DFT results

compound, space group, system, functional, remark, result, experiment
K3V5O14, P31m, "Ti replacing vanadium (4-fold site), 1/10 substitution", TASK, -, net spin moment of the cell 1 μB; largest spin moment on one atom 0.265 μB, -
VFe2, I4/mmm, -, r2SCAN, "metallic, and in good metals electrons carry most of the heat", bulk over shear modulus 1.64; longitudinal sound speed 6.25 km/s; transverse sound speed 3.62 km/s; mean sound speed 4.02 km/s; Debye temperature 519 K; minimum lattice thermal conductivity 1.4 W/(m K), -
Co3Ni, Pmm2, -, r2SCAN, -, site moments (Ni) 0.78 μB, -
Cs2PaUO6(2 1 0) surface, Fm-3m, -, r2SCAN, -, surface energy 0.86 J/m², -
lonsdaleite Ge, -, (11-20) in-plane biaxial strain of +1.2%, Tersoff (force field), -, volume 23.0 Å³ per atom, unstrained Ge (Fd-3m): volume = 22.63 Å³/atom (diffraction)
film of SrZnO2(001) on BiO2(100), -, -, r2SCAN+rVV10, -, work of separation 1.01 J/m²; shortest distance across 2.13 Å; interface dipole 1.19 eV, -
SrMn2C2, I4/mmm, -, r2SCAN, -, reflectance (450 nm) 28 %; reflectance (550 nm) 38 %; reflectance (633 nm) 41 %; reflectance (650 nm) 41 %, -
C10H10N4PtS4, P-1, -, r2SCAN+rVV10, -, mean electron effective mass 6.50 electron masses, -
MgInGe, P-62m, -, r2SCAN, -, unscreened plasma energy of free electrons 5.15 eV; least unscreened plasma energy over polarisations 4.33 eV; lowest plasmon 13.08 eV; plasmonic quality −ε1/ε2 at 633 nm 0.32; sunlight absorbed by an opaque piece 30 %; daylight through a 10 nm film 9 %, -
BaGa2SiSe6, P1, at 300 kelvin, r2SCAN+rVV10, -, lattice thermal conductivity within one 100 nm grain (a) 0.70 W/(m K); lattice thermal conductivity within one 100 nm grain (b) 0.77 W/(m K); lattice thermal conductivity within one 100 nm grain (c) 0.69 W/(m K), -
ZrVCu, Amm2, -, r2SCAN, -, mean Bader charge (Zr) 1.12 e; mean Bader charge (V) -0.10 e; mean Bader charge (Cu) -1.02 e, -
β-NaGaO2(0 1 0) surface, -, d_slab = 3.6 Å, HSE03, -, calculated smallest direct gap 3.509 eV, -
TlReOCl4, C2/m, -, HSE06, -, calculated least direct gap 1.05 eV, -
Cu2Co3PdSe8, R3m, -, r2SCAN, -, mean Bader basin volume (Cu) 13.2 Å³; mean Bader basin volume (Co) 10.2 Å³; mean Bader basin volume (Pd) 21.1 Å³; mean Bader basin volume (Se) 22.3 Å³, -
K4Y3ScO8, R-3m, -, r2SCAN, -, energy above hull 17 meV/atom; cohesive energy 5.66 eV/atom; density 4.01 g/cm³, -
Ni3Zn2Al, P4/mmm, -, r2SCAN, -, nearest neighbours (Ni–Al) 2.45 Å; nearest neighbours (Ni–Zn) 2.48 Å, -
Na2Pb2Ge2O7, P-3, -, r2SCAN, -, mean Bader charge (Na) 0.89 e; mean Bader charge (Pb) 1.27 e; mean Bader charge (Ge) 2.44 e; mean Bader charge (O) -1.31 e, -
MnZr3Se6, R-3, -, r2SCAN, -, states at the Fermi level 0.35 per eV per atom, -
TiMnSi, Pnma, -, r2SCAN, -, log moment slope with log volume 1.52; hydrostatic bulk modulus 129 GPa, -
Ba2AgAu3In4, P-4m2, -, r2SCAN, -, absorption of a small sphere in water (400 to 700 nm) 27 μm²/μm³; absorption of a small sphere in water (700 to 1350 nm) 5.0 μm²/μm³, -
KGdP2O7·2H2O, P2_1/c, -, r2SCAN, -, highest phonon frequency 3734 cm-1; highest longitudinal phonon frequency at gamma 3734 cm-1; mean phonon frequency 737 cm-1; Debye temperature of the mean phonon frequency 1413 K; widest phonon gap 1674 cm-1; zero point energy 137.0 meV/atom, -
HoYAc2O6, P2_1/c, -, r2SCAN, -, mean electron effective mass 0.37 electron masses, -
Li4(OH)3Cl, P2_1/m, -, r2SCAN, -, gap slope with pressure 129 meV/GPa; calculated gap slope with log volume -2.87 eV; calculated least direct gap slope with log volume -2.87 eV; hydrostatic bulk modulus 22.2 GPa, -
FrLi(NH2)2, P6_222, -, r2SCAN, -, nearest neighbours (N–H) 1.02 Å; nearest neighbours (Li–N) 2.11 Å; nearest neighbours (Fr–N) 3.45 Å, -